DFT results

formula & symmetry & case & method & remark & result & experiment \\
\hline
ZnSnSbP & Cc & - & r2SCAN and r2SCAN+rVV10 & - & optical dielectric constant 14.0; ionic contribution to the dielectric constant 1.99; RI 3.75; birefringence 0.386; reflectance R (hν < E$_{g}$) 0.335; electronic polarizability volume 20.4 Å³ per formula unit & - \\
a-Sn-Mg-In-O (cation ratio Sn:Mg:In = 55:29:16) & - & - & r2SCAN+rVV10 & a learned potential made the glass & dens. 5.899 g/cm^3; Young's modulus (Y) 125.765 GPa; mean cation coordination number 5.539; average bond length 2.073 angstrom; formation energy per atom -2.024 eV per atom & - \\
CrSiTe$_{3}$ & R$\bar{3}$ & T = 300 K & r2SCAN+rVV10 & - & lattice thermal conductivity κ$_{L}$ in the a direction 16 W m⁻¹ K⁻¹; κ$_{ph}$ ∥ b 16 W m⁻¹ K⁻¹; lattice part of the thermal conductivity along c 1.5 W m⁻¹ K⁻¹ & thermal conductivity = 1 W/(m K) (single crystal, in the basal plane, 300 K, steady state), thermal conductivity = 1.15 W/(m K) (polycrystal, 95% dense, 295 K, laser flash) \\
KGaCl$_{4}$ & Pnna & - & r2SCAN and r2SCAN+rVV10 & - & highest polar LO phonon frequency 397 1/cm & - \\
RbAcTa$_{2}$O$_{7}$ & P4/mmm & - & r²SCAN & - & Pugh's ratio B/G 2.90; speed of sound (longitudinal) 4.11 km/s; transverse sound velocity 2.00 km/s; Debye-averaged speed of sound 2.24 km/s; T$_{Debye}$ 267 K; minimum lattice thermal conductivity 0.72 W m⁻¹ K⁻¹ & - \\
Hf2Co12Si7 & P-6 & Ir substituting for Co (4-fold site), 1 in 24 & PBEsol & - & substitution energy E$_{sub}$ -0.09 eV & - \\
Nb$_{2}$AlC MAX phase(20$\bar{2}$1) slab & P6$_{3}$/mmc & - & r²SCAN & - & surface energy per unit area 2.30 J m-2 & - \\
La2Pd4AgAl3 & P-4m2 & - & r²SCAN & - & 11 component of the elastic stiffness tensor in Voigt notation 125 GPa; 12 component of the elastic stiffness tensor in Voigt notation 75.6 GPa; 13 component of the elastic stiffness tensor in Voigt notation 97.4 GPa; 33 component of the elastic stiffness tensor in Voigt notation 125 GPa; 44 component of the elastic stiffness tensor in Voigt notation 27.3 GPa; 66 component of the elastic stiffness tensor in Voigt notation 11.7 GPa & - \\
Ge3Si & P21/m & -1% biaxial strain in the (001) plane & r²SCAN & - & cell parameter a 6.460 angstrom; lattice constant b 3.913 angstrom; c-axis length 6.863 angstrom; crystallographic density D$_{x}$ 4.709 g/cm^3; average nearest-neighbor distance 2.398 angstrom; minimum first-shell distance around Si 2.368 angstrom & - \\
K$_{2}$ZnGeSe$_{4}$ & P4/nbm & - & r²SCAN & - & heat of formation -0.96 eV per atom & - \\
BaSrMgSb$_{2}$ & Cmc2$_{1}$ & - & r2SCAN+rVV10 & - & max. phonon frequency 264 1/cm; highest longitudinal-optic mode frequency at the Brillouin zone centre 261 1/cm; DOS-weighted average phonon frequency ω$_{av}$ 118 1/cm; equivalent Debye temperature for the first phonon frequency moment 227 K; widest phononic band gap 23 1/cm; phonon zero-point energy E$_{ZP}$ 22.0 meV per atom & - \\
EuMgRh & P-62m & - & r²SCAN & - & principal EFG component V$_{zz}$ at the Eu site -3.40 ×10²¹ V/m²; η$_{Q}$(Eu) 0.79; Eu quadrupolar coupling magnitude 74.2 MHz; highest-frequency Eu NQR line 20.3 MHz; principal EFG component V$_{zz}$ at the Mg site -0.64 ×10²¹ V/m²; η$_{Q}$(Mg) 0.32 & - \\